DFT results

According to DFT-PBEsol, zinc-blende BP in F-43m has a calculated VBM–CBM gap of 1.12 eV. When it is measured, the band gap is 2.1 eV.
At the PBE0@PBE level, wurtzite CdS in P63mc shows a calculated VBM–CBM gap of 2.88 eV. In experiments on it, the band gap is 2.42 eV.
At the DFT-PBEsol level, Ti2AlN in P63/mmc (+1% biaxial strain in the (0001) plane) shows a calculated VBM–CBM gap of 0.00 eV. Measurements on unstrained Ti2AlN (MAX phase, P63/mmc) find a band gap of 0 eV (a metal, no gap).
At the HSE06@PBE level, hexagonal LiO in P6₃/mmc, No. 194 shows a calculated VBM–CBM gap of 4.42 eV. As measured, it has an optical gap of 3.0 eV (powder, 295 K, UV/Vis diffuse reflectance).
At the r²SCAN+rVV10 level, MoCu in R-3m, No. 166 shows a calculated VBM–CBM gap of 0.00 eV.
According to DD-RSH-CAM with spin-orbit coupling, MgIn₂SiP₄ in I-42m, No. 121 has a calculated VBM–CBM gap of 2.47 eV.
According to DFT (r2SCAN), NbCuZn₆ in Fm-3m, No. 225 has a calculated VBM–CBM gap of 0.00 eV.
According to r²SCAN+rVV10, Ca2CrRuO6 in P21/c has a calculated VBM–CBM gap of 0.58 eV.
At the hybrid DFT (HSE06) level, LiW₃Se₃ in Pmna, No. 53 shows a calculated VBM–CBM gap of 0.00 eV.
According to DFT (r2SCAN), TlAuTe in P4/nmm has a calculated VBM–CBM gap of 0.24 eV.
According to hybrid DFT (HSE06), LiBaBS₃ in P2₁/c, No. 14 has a calculated VBM–CBM gap of 3.04 eV.
According to r²SCAN+rVV10, HgGa₂Se₂ in P-6m2, No. 187 has a calculated VBM–CBM gap of 1.58 eV.
According to hybrid DFT (HSE06), NaAgY₂S₄ in R-3m, No. 166 has a calculated VBM–CBM gap of 3.09 eV.
According to DD-r²SCANH, CaO₂ in Pna2₁, No. 33 has a calculated VBM–CBM gap of 7.66 eV.
According to hybrid DFT (HSE06), Bi2Se2S in Pnma has a calculated VBM–CBM gap of 1.56 eV.
At the HSE06@PBE level, rocksalt SrO (at 6 GPa) shows a calculated VBM–CBM gap of 5.00 eV. Measurements on SrO (Fm-3m) at ambient pressure find a band gap of 5.8 eV.
At the PBE0@PBE level, orthorhombic MgSiN₂ shows a calculated VBM–CBM gap of 6.19 eV. In the lab, MgSiN2 (Pna21) shows a band gap of 5.6 eV (wurtzite-type superstructure, orthorhombic, powder, X-ray absorption and emission spectroscopy).
According to PBE0@PBE, zincblende ZnSe (+1.5% biaxial strain in the (001) plane) has a calculated VBM–CBM gap of 2.99 eV. When unstrained ZnSe (zincblende, F-43m) is measured, the band gap is 2.7 eV (298 K).
At the r²SCAN+rVV10 level, NaCl-type SnSb shows a calculated VBM–CBM gap of 0.00 eV. Experiment gives SnSb (alloy, R-3m) a band gap of 0 eV (metallic, no gap).
At the hybrid DFT (HSE06) level, Li₄CuCl₃ in Pm-3m, No. 221 shows a calculated VBM–CBM gap of 3.15 eV.
At the hybrid DFT (HSE06) level, Li2Be(CO3)2 in P1 shows a calculated VBM–CBM gap of 7.14 eV.
At the r²SCAN+rVV10 level, orthorhombic SiS₂ shows a calculated VBM–CBM gap of 2.95 eV.
According to DFT (r2SCAN), Mg₆ZnS₇ in R-3m, No. 166 (-1.5% biaxial strain in the (0001) plane) has a calculated VBM–CBM gap of 2.35 eV.
At the r²SCAN+rVV10 level, W₂CoB₂ in Immm, No. 71 shows a calculated VBM–CBM gap of 0.00 eV.
At the r²SCAN+rVV10 level, Na₃YCl₆ in Fddd, No. 70 shows a calculated VBM–CBM gap of 5.48 eV.
According to DFT (r2SCAN), Ta₁₁Mo₂Ni₆ in Cmmm, No. 65 has a calculated VBM–CBM gap of 0.00 eV.
According to DFT-PBEsol, MnFeAs in P4/nmm, No. 129 (+1% biaxial strain in the (001) plane) has a calculated VBM–CBM gap of 0.00 eV.
According to HSE06 with spin-orbit coupling, zincblende BeTe has a calculated VBM–CBM gap of 2.35 eV. Experimentally, BeTe (F-43m) has a band gap of 2.8 eV (zinc blende, 300 K, indirect, optical reflection).
According to DFT (LDA), LuIn₃ in Pm-3m, No. 221 has a calculated VBM–CBM gap of 0.00 eV. In the lab, LuIn3 (Pm-3m) shows a band gap of 0 eV (AuCu3 type, a metal, no gap).
According to an optimally tuned hybrid with spin-orbit coupling, K₃Sn₃Sb₂As in Cmc2₁, No. 36 has a calculated VBM–CBM gap of 0.94 eV.
According to hybrid DFT (HSE06), antiperovskite Ca₃NSb (+0.8% uniaxial strain along [001]) has a calculated VBM–CBM gap of 1.09 eV.
At the DFT-PBEsol level, B8P7N in P3m1 shows a calculated VBM–CBM gap of 0.58 eV.